1. a-O0.6667Zr0.1667Si0.1667, tantalum-on-zirconium substitution, arithmetic mean over sites: HSE06 hybrid DFT (remark: this method missed its lab check; a learned potential made the glass) vertical level above valence band (charge +1 to 0) 5.49 eV, vertical level below conduction band (charge +1 to 0) 0.13 eV, vertical level above valence band (charge 0 to +1) 3.32 eV, vertical level below conduction band (charge 0 to +1) 2.30 eV, vertical level above valence band (charge -1 to 0) 3.53 eV, vertical level below conduction band (charge -1 to 0) 2.08 eV
2. ordered Mg0.5Zn0.5O in P4/nmm: SevenNet-0 (machine-learned potential) volume 9.9 Å³ per atom
3. ordered InP0.5Sb0.5 in R3m: DFT-LDA (remark: without LO-TO splitting) top optical phonon 314 cm⁻¹
4. Ca2CuZn4Si3 in P-4m2: r2SCAN meta-GGA colour CIELAB (L*) 74, colour CIELAB (a*) -2, colour CIELAB (b*) -4, colour CIELAB (C*) 4
5. Co3Si3Ge in Cm: SG4 (remark: doubtful: the cell and its end members may not have kept one structure) energy of mixing from Co3Ge4 and Co3Si4 in the C2/m structure -0.443 meV/atom
6. NaCl-type ScSb: r2SCAN meta-GGA plasma energy 2.6 eV, root mean square Fermi speed 0.69 ×10⁶ m/s, states of both spins at Fermi level 0.14 per eV per atom, electron phonon coupling lambda 0.10, transport electron phonon coupling 0.10, phonon energy below which half of the transport coupling lies 25 meV
7. V2O5 in Pnma, interstitial H: r2SCAN+rVV10 with HSE06 band edges emission width at 300 K (hole capture at charge 0) 0.44 eV
8. InP1−xNx (x = 0.067) in P63mc, chemically disordered alloy: r2SCAN+rVV10 mixing energy 26.0 meV/atom, interaction parameter 0.835 eV per shared site, density 4.87 g/cm³, volume above Vegard's law -0.2 %
9. VInSbF6 in P3: rVV10 mean electron mass 0.86 electron masses
10. NiAuSn3 in P21/c: r2SCAN+rVV10 density of states within about 0.4 eV of the Fermi level 0.412 states/eV per atom
11. GaSb: HSE06+D3 theoretical band gap 1.11 eV [expt.: band gap 0.7 eV (ZnS type, 298 K)]
12. Ba2Au4Ge3Bi in P-4m2: r2SCAN meta-GGA width of hyperbolic range 0.00 eV, mean interband ε2 from 800 to 2500 nm 30
13. BPSe4 in I-4, positive charge carriers (holes): r2SCAN+SOC Seebeck coefficient at 300 K (doping 1e+18 per cm³) 409 μV/K, Seebeck coefficient at 300 K (doping 1e+19 per cm³) 218 μV/K, Seebeck coefficient at 300 K (doping 1e+20 per cm³) 80 μV/K, Seebeck coefficient at 300 K (doping 1e+21 per cm³) 66 μV/K
14. RbAgTcCl6 in P-31c: r2SCAN+rVV10 shifted to the HSE06 gap theoretical onset above band gap 0.00 eV, onset of direct absorption at 10 per μm 2.75 eV, direct absorption at 589 nm 0.00 per μm, efficiency of an ideal solar cell 0.5 μm thick by direct absorption 7.8 %
15. Sc2RuSn2 in C2/m: r2SCAN meta-GGA field gradient Vzz (Ru) 6.46 ×10²¹ V/m², field gradient's asymmetry (Ru) 0.00, quadrupole coupling size (Ru) 71.8 MHz, highest NQR line (Ru) 21.5 MHz
16. zinc blende BP in F-43m, under uniaxial strain of -1.2% in the [001] direction: r2SCAN meta-GGA volume 11.5 Å³ per atom [expt.: unstrained BP (F-43m): volume 11.77 Å³/atom (diffraction)]
17. a-Dy0.7Ga0.3O0.91N0.39/GaN interface: dielectric-dependent PBE0 (remark: a learned potential made the glass; 4f levels left out) theoretical insulator gap 3.864 eV
18. RuPdNi2Ge2 in P4mm: r2SCAN meta-GGA resistivity from phonons at 300 K (in the basal plane) 69.69 μΩ cm, resistivity from phonons at 300 K (along c) 62.85 μΩ cm, electron-phonon coupling constant λ 0.369, electrons' mean free path at 300 K 3.674 nm
19. Ag3CuCl4 in I-42m, biaxial ε_∥ = +3.6%, (100) plane: HSE06 hybrid DFT theoretical band gap 2.12 eV
20. NpRu2RhB2 in Cmmm: r2SCAN meta-GGA sizes of spin moments (with spin-orbit coupling, Np) 3.29 μB, sizes of spin moments (with spin-orbit coupling, Ru) 0.18 μB, net spin moment (with spin-orbit coupling) 3.34 μB per formula unit
21. Ba3Hf2O7 in I4/mmm: r2SCAN meta-GGA shear modulus 74.5 GPa, Young's modulus 189 GPa, Poisson ratio 0.27, density 7.70 g/cm³, hydrostatic bulk modulus 134 GPa, universal anisotropy index 0.30
22. YTaB4 in P6/mmm: optB88-vdW density of states within about 0.2 eV of the Fermi level 0.150 states/eV per atom
23. PdPtSe2(121) surface in P42/m: r2SCAN meta-GGA surface ionization energy 5.49 eV
24. SrMoO3 in P21/m: r2SCAN+U hydrostatic bulk modulus 176 GPa